Values from experiment

compound, source, unit cell volume
"SnS2 (18R, R-3m, hexagonal axes, Z = 9)", measured, "611.8 Å³, or 22.66 Å³ per atom"
"CaInPt (Pnma, 12 atoms per cell, diffraction)", measured, "266 Å³, or 22.16 Å³ per atom"
"Sr5Mn5O13 (P4/m, 23 atoms per cell, 293 K, diffraction)", measured, "282.8 Å³, or 12.29 Å³ per atom"
"V2O5 (Pmmn, Z = 2, diffraction)", measured, "180.7 Å³, or 12.91 Å³ per atom"
"ThSi2Ni2 (I4/mmm, Z = 2, diffraction)", measured, "158.7 Å³, or 15.87 Å³ per atom"
"Ni3S2 (heazlewoodite, R32, hexagonal axes, Z = 3)", measured, "202.6 Å³, or 13.51 Å³ per atom"
"CsLa2CuSe4 (Cmcm, 32 atoms per cell, 153 K, X-ray diffraction)", measured, "954.7 Å³, or 29.83 Å³ per atom"
"USiO4 (coffinite (zircon type), I41/amd, Z = 4, natural mineral sample)", measured, "302.8 Å³, or 12.62 Å³ per atom"